According to GGA-PBEsol, Li2MgGeO4 [C2/m] has a net moment of 0.00 μB/atom.

According to r²SCAN, Ba2Pd2Ge [#43] has a net moment of 0.00 μB/atom.

At the r2SCAN+rVV10 level, LiI3·2H2O [#1] shows a calculated band gap of 1.97 eV.

According to r2SCAN+rVV10, Cs2Ti3O7 [C2/c] has a net moment of 0.00 μB/atom.

At the LDA level, gamma-TiAl [P4/mmm] (at 20 GPa) shows a lowest optical phonon at the zone centre (negative if imaginary) of 321.2 cm⁻¹.

At the r²SCAN level, LiBa2NpO6 [#225] shows a volume of 14.7 Å³/atom.

According to r2SCAN, from the optical spectrum, TaN [#189] has a plasma energy of the free electrons of 3.24 eV.

According to r²SCAN, HfGeTe [P4/nmm] has a volume of 21.5 Å³/atom. Experiment gives it a volume of 21.22 Å³/atom (diffraction).

According to r²SCAN, TaOsBe [#189] has a density of 14.91 g/cm³, a cohesive energy of 6.80 eV/atom and a states at Fermi level of 0.969 per eV per atom.

At the r²SCAN level, Mg5Tl2 [#72] shows an energy of formation of -0.06 eV/atom.

At the GGA-PBEsol level, ordered ZnTe0.25Se0.75 [#215] (remark: doubtful) shows a static permittivity of 10.9.

At the PBEsol, with the gap widened to HSE06's level, beta-GaS shows an electronic permittivity with the gap widened to HSE06's of 5.8 and a static permittivity with the gap widened to HSE06's of 8.0.

At the LDA level, NaMgAs [#129] (+1% biaxial strain in the (001) plane) shows a hole mass (harmonic mean over directions) of 0.254 m_e, an energy relative to the unstrained cell of 0.971 meV/atom and a mean in-plane stress, positive in tension of 0.735 GPa.

According to r²SCAN, Ba3AcGaSi7 [#187] has a share of sunlight that a flat surface absorbs of 43 %, a plasmonic quality −ε1/ε2 at 555 nm of 0.00, a reflectance at 555 nm of 30 %, a transmittance of daylight through a film 10 nm thick of 51 %, a contrast of the reflectance between polarisations at 555 nm of 4 points and a ratio of the second-greatest to the greatest of the three principal plasma energies of 1.

At the GGA-PBE level, Cs4LiAlO4 [#82] shows a density of 3.59 g/cm³ and a cohesive energy of 3.74 eV/atom.

According to GGA-PBEsol, Co2Ni2SiGe3 [#6] (+0.8% biaxial strain in the (001) plane) has a volume of 12.7 Å³/atom.

According to r²SCAN, half-Heusler ZrRuTe has a density of 8.53 g/cm³, an energy above competing phases of -53 meV/atom and a cohesive energy of 5.58 eV/atom.

According to r2SCAN+D4, WSeS [#160] has an exfoliation energy of 21.4 meV/Å².

According to AM05, SbGaNAs [#25] has a density of states within about 0.2 eV of the Fermi level of 0.234 states/eV per atom, a mean Fermi velocity of 5.893 10⁵ m/s, a Drude plasma energy (mean over directions) of 3.598 eV and a resistivity times mean free path, ρλ (mean over directions) of 25.33 10⁻¹⁶ Ω m².

At the r²SCAN level, TmZnAsS [#166] shows a volume of 21.3 Å³/atom.

At the GGA-PBE level, Mo3Ni [#221] shows a volume of 14.5 Å³/atom.

According to r²SCAN, wolframite-type ScTaO4 [P2/c] has an electronic permittivity by r2SCAN of 4.66.

At the B3LYP level, B3 AlP (+2% uniaxial strain along [111], other dimensions held) shows a calculated smallest direct gap of 4.354 eV. In the lab, unstrained AlP (zincblende, F-43m) shows a smallest direct gap of 3.63 eV (4 K, optical).

According to r²SCAN, Cr3O8 [P-3] has an energy of formation of -1.77 eV/atom.

According to LDA, wurtzite CdTe has a volume of 33.6 Å³/atom. Measurements on CdTe (F-43m) find a volume of 34.01 Å³/atom (diffraction).

At the AMSET (r2SCAN's bands fitted to HSE06's, with spin-orbit coupling) level, Pb3Zr2TiO9 [#156] shows a Seebeck coefficient with 10¹⁹ holes per cm³ at 300 K by AMSET of 326 μV/K, a rate at which polar phonons scatter holes in the pure crystal at 300 K of 73.5 per ps and a share of polar phonons in the pure crystal's scattering of holes at 300 K of 61 %.

According to r2SCAN+rVV10, CoPtS2Br2 [#166] has a net moment of 0.00 μB/atom.

At the GGA-PBE level, hexagonal Ni3Sn shows a density of 9.41 g/cm³, an energy above competing phases of -16 meV/atom, a cohesive energy of 4.53 eV/atom and a states at Fermi level of 0.55 per eV per atom.

At the HSE level, AgMn2InTe4 [#121] shows a calculated least direct gap of 2.13 eV.

According to LDA, fluorite CaF2 has a volume of 12.6 Å³/atom. As measured, it has a volume of 13.59 Å³/atom (298 K, diffraction).

At the r2SCAN+rVV10 level, AgScS2 [#186] shows a lowest optical vibration at Γ of 27 cm⁻¹ and a highest vibration at Γ, with the longitudinal shift of 374 cm⁻¹.

According to LDA, Cd2HgS3 [#119] (+1% biaxial strain in the (001) plane) has an energy relative to the unstrained cell of 0.634 meV/atom and a mean in-plane stress, positive in tension of 0.469 GPa.